Within DFT (r2SCAN), a dilute Cu dopant in D03 TaW3 is found to have a heat of solution of Cu of 1.69 eV, a heat of solution of Cu at saturation of 1.69 eV, a change of volume by one atom of Cu of -2.4 Å³ and an excess of the heat at saturation over that from the element of 0.00 eV.
Within DFT (r2SCAN), ordered Cu3Ga0.5Al0.5 (P-6m2) is found to have a shear modulus of 53.2 GPa, a Young's modulus of 143 GPa, a Poisson ratio of 0.34, a density of 8.20 g/cm³, a hydrostatic bulk modulus of 150 GPa and a universal anisotropy index of 0.41.
The neutral arsenic vacancy (V_As) in ordered InAs0.25P0.75 (Amm2) (As-rich conditions) was studied in r2SCAN+rVV10, where its unrelaxed formation energy equals 3.11 eV and its change of net moment equals 0.9 μB.
ordered MgSe0.5S0.5 (Pmc21) was studied in DFT (PBEsol), where its calculated smallest direct gap equals 2.863 eV.
Within r2SCAN+D3(BJ), LiBiO2 (P21/m) is found to have a volume of 14.2 Å³/atom. In the lab, LiBiO2 (Ibam) shows a volume of 14.51 Å³/atom (diffraction).
ordered Sr0.5Ca0.5O2 (C2) (+3% biaxial strain in (001), no Poisson relaxation) was studied in DFT (r2SCAN), where its lowest optical phonon at the zone centre (negative if imaginary) equals 126.0 cm⁻¹.
Within DFT (r2SCAN), CoPt (P4/nmm) is found to have a net magnetic moment of 1.15 μB/atom. As measured, CoPt (L1_0, P4/mmm) has a saturation moment per atom of 0.95 μB (sample only partially ordered, neutron diffraction).
Within DFT (r2SCAN), Cu6FeGeSe8 (F-43m) is found to have a calculated band gap of 0.00 eV.
Within DFT-LDA, O1-NiO2 (P-3m1) (+2.4% shear strain between [1-100] and [0001]) (remark: doubtful: it relaxed to a cell whose proportions differ from the given one's by over 8%) is found to have a calculated band gap of 0.59 eV.
the 2D heterostructure HfNCl/SiH was studied in r2SCAN+rVV10, where its binding energy equals 8.33 meV/Å², its spacing equals 2.68 Å and its interface dipole equals -0.0357 eV.
Within vdW-DF3-opt1, CsLiCu2Br4 (I222) (-1% [100] uniaxial strain) is found to have an energy relative to the unstrained cell of 0.210 meV/atom and a uniaxial stress, positive in tension of -0.164 GPa.
Within hybrid DFT (HSE06), a neutral In-on-Al antisite (site 1 of 2) in InGa5Al2Sb8 (P1) (32-atom cell, from the pure elements) (remark: doubtful: it includes the strain energy of another functional's geometry) is found to have a formation energy of 0.28 eV.